* AuRhS₂ (space group C2/c): r²SCAN ΔHf -0.4 eV/atom
* Ag₇Zn₂Ga₃ (space group P2/m): r²SCAN width of the hyperbolic region 0.00 eV, mean interband ε″ (800–2500 nm) 61
* Cs3ErY2S6 (space group C2/m): r2SCAN+rVV10 electron effective mass mn* (density of states) 1.2 m₀, Nc at 300 K 3.2e+19 per cm³, energy difference between the first and second conduction bands 0.58 eV, valence-band hole effective mass 1.0 m₀, hole DOS effective mass 1.9 m₀, valence band effective density of states Nv at 300 K 6.8e+19 per cm³
* Cs₂MnBr₄ (space group Pnma): r2SCAN+U+rVV10 ΔHf -1.7 eV/atom
* C₁₀H₁₆N₁₀OS₂ (space group P1̄): r2SCAN+rVV10 average partial charge on carbon by Bader partitioning 0.70 e, average partial charge on hydrogen by Bader partitioning 0.36 e, average partial charge on oxygen by Bader partitioning -1.24 e, average partial charge on nitrogen by Bader partitioning -1.12 e, average partial charge on sulfur by Bader partitioning -0.15 e
* Ru₂HfSi (space group Fm3̄m): r²SCAN average partial charge on ruthenium by Bader partitioning -0.89 e, average partial charge on hafnium by Bader partitioning 1.63 e, average partial charge on silicon by Bader partitioning 0.15 e
* HfMn₃Rh₄ (space group Im3̄m): r²SCAN atomic volume 15 Å^3/atom
* SnMn₄Se₂Te₃ (space group I4̄m2): WC magnetic moment 2.0 μ_B/atom
* monolayer HfS2 on Ta(110): r2SCAN+rVV10 (remark: the sheet didn't stay whole) unrelaxed work of separation W_sep 2.82 J/m², height of the monolayer above the substrate surface 1.95 Å, contact work function 4.99 eV, vacuum level with the sheet relative to that without it -0.0153 eV
* tetragonal Heusler Rh₂FeSn: r²SCAN site magnetic moment (max.) 3.39 μB, saturation magnetization 0.81 T, Fermi-level spin polarization magnitude 8 %, energy change from FM to the most stable non-FM ordering 127 meV per magnetic atom; vs experiment: saturation moment per atom = 0.925 μB
* YRh₂(110)/indium tantalate (110) Schottky contact: r2SCAN+rVV10 with HSE06 band edges (remark: this method failed a lab check: a barrier's change between two metals on one substrate) Schottky barrier height for electrons 0.740 eV, Schottky barrier height for holes 4.62 eV
* CoPd2Ag (space group P4/mmm): r²SCAN imaginary part of the dielectric constant due to interband transitions at 0.5 eV 96, imaginary part of the dielectric constant due to interband transitions at 0.75 eV 83, imaginary part of the dielectric constant due to interband transitions at 1 eV 44, imaginary part of the dielectric constant due to interband transitions at 1.25 eV 28, imaginary part of the dielectric constant due to interband transitions at 1.5 eV 32, imaginary part of the dielectric constant due to interband transitions at 2 eV 19